Li4RaSb2 (R-3m), +1% biaxial strain in the (0001) plane by HSEsol → lowest Γ-point phonon frequency excluding acoustic modes (imaginary reported as negative) 60.69 cm^-1
YScCu$_3$ (Cmcm, #63) by DFT (r2SCAN) → electric field gradient (EFG) V$_{zz}$ at yttrium nuclei 1.32 ×10²¹ V/m², asymmetry parameter η of the Y EFG tensor 0.15, electric field gradient (EFG) V$_{zz}$ at scandium nuclei -1.30 ×10²¹ V/m², asymmetry parameter η of the Sc EFG tensor 0.17, abs(C$_Q$) for Sc 6.92 MHz, highest NQR transition frequency for Sc 1.48 MHz
Mo$_2$Se$_3$Te (C2/m, #12) by rVV10 → V/N 22.7 A^3/atom
Ca$_2$PdZn$_2$ (Immm, #71) by DFT (r2SCAN) → V/N 21.8 A^3/atom
In$_2$GaN$_3$ (Cmc2$_1$, #36) by DFT (r2SCAN) → hydrogenic donor binding energy 7.1 meV, effective donor Bohr radius a$_D$ 81.0 Å, ε$_{static}$ (point-charge screening) 12.5
Ta4Mo3Fe (Pmmm) by DFT (r2SCAN) → 11 component of the elastic stiffness tensor in Voigt notation 389 GPa, 12 component of the elastic stiffness tensor in Voigt notation 140 GPa, 13 component of the elastic stiffness tensor in Voigt notation 144 GPa, 22 component of the elastic stiffness tensor in Voigt notation 353 GPa, 23 component of the elastic stiffness tensor in Voigt notation 187 GPa, 33 component of the elastic stiffness tensor in Voigt notation 357 GPa
CdZn$_2$In$_2$O$_6$ (R3m, #160) by MACE-MPA-0 (machine-learned potential) (remark: without LO-TO splitting) → ω$_{max}$(Γ) 624 cm^-1
Ba2V4Te3O18 (C2/c), on the r2SCAN structure by PBE0 → theoretical minimum direct band gap 4.99 eV
V3WRu2 (P4/mmm) by r2SCAN+SOC → E$_{form}$ -0.26 eV per atom
Ti$_6$GaGe (P$\bar{6}$m2, #187), (0001) slab by the study of adsorption in HSE06 (starting from r2SCAN's structures) (remark: on one of two sides that nearly tie) → energy of hydrogen adsorption with the Heyd–Scuseria–Ernzerhof (HSE06) functional -1.50 eV, energy of sulfur adsorption with the Heyd–Scuseria–Ernzerhof (HSE06) functional -3.48 eV, HSE06 adsorption energy difference ΔE_H* − ΔE_S* 1.98 eV
Ti$_4$C$_3$N (Pm$\bar{3}$m, #221) by DFT (r2SCAN) → bare Drude plasma energy 4.82 eV, lowest-energy plasmon 12.13 eV, total solar absorptance of an opaque surface 52 %, visible light transmission (VLT) through a 10 nm film 34 %, average interband dielectric loss factor ε″ over the 800–2500 nm band 16
SrMnN (Cmcm, #63) by hybrid DFT (HSE06) → theoretical VBM–CBM gap 0.00 eV
ZnInAsSe (Pmn2$_1$, #31), temperature: 300, mass of: In, mass: 25.0 by Boltzmann equation in r2SCAN, with In's mass set to 25 → directionally averaged κ$_L$ at room temperature from the r2SCAN phonon BTE with one element's mass altered 11.27 W/mK, phonon thermal conductivity κ$_{ph}$ in the highest-κ direction at room temperature, from the Boltzmann equation with r2SCAN and a modified mass for one element 12.16 W/mK, lowest directional κ$_L$ at room temperature (r2SCAN, phonon BTE, mass of one element altered) 10.63 W/mK, κ$_{lat}$ anisotropy ratio (max/min) at room temperature from the r2SCAN phonon BTE with mass substitution on a single element 1.14, mean phonon thermal conductivity of the isotopically pure crystal at room temperature from the Boltzmann transport equation in r2SCAN, with the mass of one element altered 11.54 W/mK, mean relative phonon linewidth at room temperature (BTE, r2SCAN, one element's mass changed) 1.04 %
La$_3$AcZr$_4$O$_{14}$ (R$\bar{3}$m, #166) by hybrid DFT (HSE06) → theoretical minimum direct band gap 5.65 eV, theoretical E$_g$^SOC 5.63 eV, theoretical direct band gap with SOC 5.63 eV
YMgFe (C2/m) by DFT (r2SCAN) → magnetic ordering (Curie) temperature 761 K, mean-field estimate of the ordering temperature 1120 K, Weiss temperature 1120 K, magnon band width 459 meV
Ti3CuIn (C2/m) by DFT (r2SCAN) → d$_{NN}$(Ti–Cu) 2.57 Å, distance between nearest titanium atoms 2.75 Å, d$_{NN}$(Cu–In) 2.77 Å
HfSnO$_4$ (Cmmm, #65) by DFT (r2SCAN) → average on-site IFC (Hf) 361 N/m, average on-site IFC (Sn) 404 N/m, average on-site IFC (O) 224 N/m
BaSrMgSi$_2$O$_7$ (P2$_1$, #4), K-on-Ba substitution (K$_\text{Ba}$) by r2SCAN with HSE06 band edges (remark: further charges may be stable) → zero-phonon line for electron capture in charge state 0 4.71 eV, relaxation energy E$_{rel}$ (electron capture, initial charge 0) 1.25 eV, mean energy of the phonons coupled to electron capture by a center of charge 0 74 meV, lower limit on the Huang–Rhys factor for electron capture by a center of charge 0 17.0, classical barrier height E$_b$ for radiationless electron capture at defect charge 0 2.38 eV, PL band maximum ħω_max for radiative capture of a CBM electron in charge state 0 3.45 eV
CuIn2Se3I (Cm) by hybrid DFT (HSE06) → theoretical minimum direct band gap 1.25 eV
titanium disilicide (P2$_1$/m, #11) by DFT-PBEsol → average DOS within approximately ±0.4 eV of the Fermi level 0.285 states/eV per atom, VRH shear modulus G 115.8 GPa, polycrystalline Young's modulus (Hill) 272.7 GPa, isotropic Poisson ratio (VRH) 0.178, longitudinal wave speed c$_L$ in a polycrystal 8.447 km/s, isotropic aggregate V$_S$ 5.287 km/s [experiment: TiSi2 (Fddd): shear modulus = 115 GPa, Young's modulus = 260 GPa, Poisson's ratio = 0.24, longitudinal speed of sound = 8.629 km/s (single crystal, Hill average of Nakamura's measured single-crystal elastic constants), transverse speed of sound = 5.345 km/s (single crystal, Hill average of Nakamura's measured single-crystal elastic constants)]
NiAsO$_3$ (P2$_1$/c, #14) by r2SCAN+U → bulk modulus K 99 GPa
VFeF$_6$ (R$\bar{3}$, #148) by rev-vdW-DF2+U → total magnetic moment per atom 0.38 Bohr magnetons per atom
C$_{32}$H$_{24}$N$_2$O$_{14}$Rh$_2$ (P$\bar{1}$, #2) by r2SCAN+rVV10 → theoretical minimum direct band gap 0.54 eV
CsLaMgSe3 (Cmcm, #63) by r2SCAN+rVV10 → electric field gradient (EFG) V$_{zz}$ at cesium nuclei 2.82 ×10²¹ V/m², asymmetry parameter η of the Cs EFG tensor 0.01, abs(C$_Q$) for Cs 0.234 MHz, highest NQR transition frequency for Cs 0.050 MHz, electric field gradient (EFG) V$_{zz}$ at lanthanum nuclei 7.50 ×10²¹ V/m², asymmetry parameter η of the La EFG tensor 0.40